Simulation summary

| formula | symmetry | case | method | remark | result | experimental value |
|---|---|---|---|---|---|---|
| Ag3Al4 | #166 | - | LDA | - | B_0 109 GPa | - |
| HgZr2Br4 | #12 | - | r2SCAN+rVV10 shifted to the HSE06 gap | - | direct absorption edge (α = 10 μm⁻¹) 1.35 eV; photovoltaic efficiency limit of a 0.5 μm film from direct optical transitions 27.9 % | - |
| CoSb2F12 | P-1 | - | r2SCAN+U+rVV10 | - | elastic tensor component C24 1.3 GPa; elastic tensor component C25 -0.3 GPa; elastic tensor component C26 0.3 GPa; elastic tensor component C34 0.1 GPa; elastic tensor component C35 -2.7 GPa; elastic tensor component C36 1.5 GPa | - |
| LiRh2Be2 | #127 | - | r²SCAN | - | hyperbolic bandwidth 0.00 eV; mean ε2 over 800–2500 nm (interband only, no Drude term) 25 | - |
| CaY2Sb2 | P4/mbm | - | r2SCAN+rVV10 | - | small-sphere absorption in water over the 400–700 nm range 13 μm²/μm³; small-sphere absorption in water over the 700–1350 nm range 6.2 μm²/μm³ | - |
| C6H11Cl3O2 | #4 | - | r2SCAN+rVV10 | - | computed band gap 5.96 eV | - |
| CuInCrTe3 | #11 | - | r2SCAN+rVV10 | - | closest Cu–Cu contact distance 2.58 Å; shortest Cu–Te distance 2.60 Å; shortest Cr–Te distance 2.74 Å; shortest In–Te distance 3.17 Å | - |
| Ni3RhPd | #2 | - | r²SCAN | - | E_form 0.04 eV atom⁻¹ | - |
| SrAl2O4 (strontium monoaluminate) | #11 | - | HSE | - | computed minimum direct energy gap 6.40 eV; computed fundamental gap including spin–orbit effects 6.38 eV | SrAl2O4 (P21): band gap 6.5 eV, optical gap 6.5 eV (onset of fundamental absorption in VUV spectra) |
| C12H13N3O2S | #2 | - | r2SCAN+rVV10 | - | shortest H–N distance 1.02 Å; shortest C–H distance 1.08 Å; shortest C–N distance 1.33 Å; closest C–C contact distance 1.37 Å; shortest O–S distance 1.44 Å | - |
| Ca2HfSnO6 | P21/c | at 300 K | r²SCAN | - | heat-carrier mean free path (median) 45 nm; κ-weighted median phonon speed 3.3 km/s; median lifetime of heat-carrying phonons 10 ps | - |
| Ba2Cu2Cd2S5 | #12 | - | r²SCAN | - | lowest zone-center optical phonon frequency (negative if imaginary) 41.10 cm^-1; mean clamped-ion dielectric constant 6.196; long-wavelength index of refraction (isotropic average) 2.489 | - |
| TaMo2Cr | #99 | - | r²SCAN | - | Ta 5d PDOS per atom integrated over occupied states 3.9; barycentre of the filled part of the Ta 5d band referenced to the Fermi energy -2.43 eV; Mo 4d PDOS per atom integrated over occupied states 5.2; barycentre of the filled part of the Mo 4d band referenced to the Fermi energy -2.62 eV; Cr 3d PDOS per atom integrated over occupied states 5.1; barycentre of the filled part of the Cr 3d band referenced to the Fermi energy -1.86 eV | - |
| ScCr2Ga4 | #139 | - | r²SCAN | metallic, and in good metals electrons carry most of the heat | Pugh ratio (K/G) 1.45; longitudinal sound velocity 5.18 km/s; shear-wave speed c_s 3.10 km/s; Debye velocity 3.43 km/s; Debye temperature θ_D 407 K; minimum lattice thermal conductivity 1.0 W/m·K | - |
| HgZnS2 | #31 | - | r2SCAN + spin-orbit coupling | The undoped crystal's own electrons and holes change the coefficient by 10 μV/K or more up to 10¹⁸ per cm³ at 900 K, and the second set's often at heavier doping and lower temperature too. Those values hang on the gap, and on giving electrons and holes the same relaxation time. r2SCAN usually makes a gap too narrow. HSE06 gives these bands a gap of 1.48 eV | carrier concentration n = p in the undoped material at 600 K 5.2e+15 cm^-3; carrier concentration n = p in the undoped material at 900 K 1.6e+17 cm^-3 | - |
| TlInP2S6 | #2 | - | r2SCAN+rVV10 | - | E_above_hull 0.0 meV/atom; atomization energy per atom 3.56 eV atom⁻¹; ρ 4.03 g cm⁻³; formation energy with SOC -0.490 eV atom⁻¹ | - |